[r2SCAN with HSE06 band edges] Bi on N-terminated diamond(110) (remark: this method failed its lab check): φ_Bn = 1.69 eV, φ_Bp = 3.61 eV
[GGA-PBEsol] Ti3CoIr2Al6 [Cmmm] (remark: doubtful: it relaxed to a cell whose proportions differ from the given one's by over 8%): cell volume per atom = 14.3 Å³ per atom
[r²SCAN] Ba3Bi2(PO4)4 [C2/c]: effective electron mass in the c direction = 3.1 mₑ, conduction-band effective mass along b = 11 mₑ
[an estimate of Ce³⁺'s light (PBEsol ΔSCF and a learned potential's force constants)] La2SiO5 [P21/c]: Ce(III) luminescence Stokes shift (est.) = 0.11 eV, estimated spectral width of each of the two luminescence bands of trivalent cerium at 300 K = 139 meV
[r²SCAN] La2O2(SeO4) [C2/c], at T = 300 K: median MFP of heat-carrying phonons = 17 nm, median v_g (heat carriers) = 2.4 km s⁻¹, median phonon lifetime (heat-carrying modes) = 6.4 ps
[r2SCAN shifted to the HSE06 gap] Ta2NiRuSn2 [I-42d]: calculated absorption onset relative to the band gap = 0.62 eV, direct optical absorption onset E_onset at 10 μm⁻¹ = 1.81 eV, absorption coefficient at 589 nm from direct transitions = 49 per μm, η_max of an ideal 0.5 μm thick solar cell (direct transitions only) = 12.9 %
[r2SCAN+rVV10, for the best-conducting or the mean polarisation] TaNb4C4 [I4/m] (remark: above a zero of ε1 at 0.81 eV that is too damped to count): lowest plasmon excitation energy (polarization-averaged or polarized along the best-conducting direction) = 22.95 eV
[r²SCAN] CeCoAl [C2/m]: Al 3p PDOS per atom integrated over occupied states = 2.1, occupied Al 3p band centre relative to E_F = -2.50 eV
[r²SCAN] CaRh4Si2 [P42/mnm]: ε_1 at 633 nm = 2.2, imaginary part of the relative permittivity at 633 nm = 24
[GGA-PBEsol] CoMn3B2 [Fmm2]: ΔH_f = -0.41 eV per atom
[r2SCAN+rVV10 shifted to the HSE06 gap] Sr2ZnSbN [P21/m]: calculated absorption onset relative to the band gap = 0.89 eV, direct optical absorption onset E_onset at 10 μm⁻¹ = 2.46 eV, absorption coefficient at 589 nm from direct transitions = 2.0 per μm, η_max of an ideal 0.5 μm thick solar cell (direct transitions only) = 11.9 %
[r2SCAN+rVV10] ScAl3N4 (010) [Cm] [wurtzite (11-20)] on a HfSe3 (10-1) [P21/m] substrate: ideal work of separation (W_sep) = 0.77 J m-2, minimum atom–atom distance between film and substrate = 2.09 Å, interface dipole potential step ΔV = -1.27 eV
[r2SCAN+U+rVV10 shifted to the HSE06 gap] NaFeBr3 [Ama2]: refractive index n (λ → ∞) = 1.75, high-frequency relative permittivity = 3.05, index of refraction at 589 nm = 1.79, birefringence Δn at long wavelengths = 0.035, birefringence at 589 nm = 0.040, V_d = 28
[HSE06 with spin–orbit coupling] In0.4375Ga0.5625As0.5Sb0.5/In0.625Al0.375As0.6875Sb0.3125 heterojunction, pseudomorphic on InAs(001): conduction band offset (In0.625Al0.375As0.6875Sb0.3125 relative to In0.4375Ga0.5625As0.5Sb0.5) = 0.189 eV, valence band offset (In0.4375Ga0.5625As0.5Sb0.5 relative to In0.625Al0.375As0.6875Sb0.3125) = 0.244 eV, calculated bandgap of In0.4375Ga0.5625As0.5Sb0.5 = 0.334 eV, calculated bandgap of In0.625Al0.375As0.6875Sb0.3125 = 0.767 eV
[r2SCAN+rVV10 with HSE06 band edges] Ba2CaTe3 [P-3m1], N-on-Te substitution (N_{Te}), 2d position, fractional coordinates 1/3, 2/3, 0.86, growth conditions that best promote this defect: formation energy at the VBM for charge state +2 = 1.91 eV, formation energy at the VBM for charge state +1 = 2.48 eV, formation energy at the VBM for charge state 0 = 3.07 eV, formation energy at the VBM for charge state -1 = 4.10 eV
[r²SCAN] Ca3Ti8S16 [C2/m]: calculated energy gap = 0.00 eV
[r2SCAN+rVV10 with HSE06 band edges] CdS (10-10) [P63mc]/TcP3 (100) [Pnma]: valence band offset (CdS relative to TcP3) = -1.31 eV, conduction band offset (CdS relative to TcP3) = -0.07 eV
[r2SCAN+rVV10] non-crystalline 34.2Al2O3-38.9SiO2-26.8CaO (mol%) (remark: a learned potential made the glass): Cahill–Pohl κ_min at 300 K = 1.2 W m-1 K-1, Cahill minimum lattice thermal conductivity κ_min at high temperature = 1.4 W m-1 K-1, longitudinal wave velocity = 6.53 km s⁻¹, transverse speed of sound = 3.58 km s⁻¹
[HSE] CsZnScSe3 [Cmcm]: calculated direct band gap = 2.72 eV, crystallographic density D_x = 4.65 g/cm³, E_hull (compound itself excluded from the hull) = -20 meV/atom
[rev-vdW-DF2] Hf3SnSe7Te [P3m1], +2.4% biaxial strain parallel to (0001): cell volume per atom = 26.9 Å³ per atom
[r²SCAN] MgHf2Zr2 [C2/c]: reflectivity (450 nm) = 56 %, reflectivity (550 nm) = 57 %, reflectivity (633 nm) = 56 %, reflectivity (650 nm) = 56 %
[r²SCAN] LaGaN [R-3m]: elastic stiffness C11 = 146 GPa, elastic stiffness C12 = 75.4 GPa, elastic stiffness C13 = 54.6 GPa, elastic stiffness C33 = 202 GPa, elastic stiffness C44 = 70.6 GPa, elastic stiffness C14 = -10.8 GPa
[r²SCAN] MgPt2Cu [I4/mmm]: ε_1 at 633 nm = -7.9, imaginary part of the relative permittivity at 633 nm = 15
[r²SCAN] V2Fe3Al3 [Immm]: principal EFG component V_zz at the V site = 2.93 ×10²¹ V/m², (V_xx − V_yy)/V_zz at the V site = 0.67, V NQCC (absolute value) = 3.68 MHz, max. NQR freq. (V) = 0.752 MHz